Within r2SCAN, YIrSi [Pnma] is found to have a G-modulus of 80 GPa and a Young modulus of 204 GPa. Within r2SCAN, C1 F2 Sm2 [#164] is found to have a G-modulus of 68 GPa and a Young modulus of 172 GPa. Within r2SCAN, the hafnium niobium nitride Hf<sub>2</sub>Nb<sub>2</sub>N<sub>3</sub> [#166] (no spin) is found to have a G-modulus of 109 GPa and a Young modulus of 287 GPa. intermetallic Ba<sub>2</sub>AuBi [#139] was studied in r2SCAN+rVV10, where its G-modulus equals 16 GPa and its Young modulus equals 41 GPa. the sodium tungsten molybdenum oxide NaWMoO<sub>6</sub> [#216] was studied in PBE, where its G-modulus equals 116 GPa and its Young modulus equals 294 GPa. the titanium oxide Ti<sub>4</sub>O<sub>5</sub> [#87] was studied in r2SCAN+U, where its G-modulus equals 100 GPa and its Young modulus equals 253 GPa. the magnesium vanadium boride Mg<sub>2</sub>VB<sub>6</sub> [#166] was studied in r2SCAN, where its G-modulus equals 168 GPa and its Young modulus equals 382 GPa. Within r2SCAN+rVV10, Cs1 Ge1 Lu1 S4 [#148] is found to have a G-modulus of 9 GPa and a Young modulus of 26 GPa. zircon-type ScVO4 [I41/amd] was studied in r2SCAN, where its G-modulus equals 47 GPa and its Young modulus equals 129 GPa. AuMo2S4Br [Pmm2] was studied in r2SCAN+rVV10, where its G-modulus equals 21 GPa and its Young modulus equals 54 GPa. Measurements on Bi2Te3 (R-3m) find a shear modulus of 18 GPa (polycrystal, 300 K, resonant ultrasound) and a Young's modulus of 32 GPa. the bismuth telluride Bi<sub>2</sub>Te<sub>3</sub> [#194] (no spin) was studied in r2SCAN+rVV10, where its G-modulus equals 13 GPa and its Young modulus equals 34 GPa. Within r2SCAN, Th2IrSi3 [P6/mmm] is found to have a G-modulus of 80 GPa and a Young modulus of 202 GPa.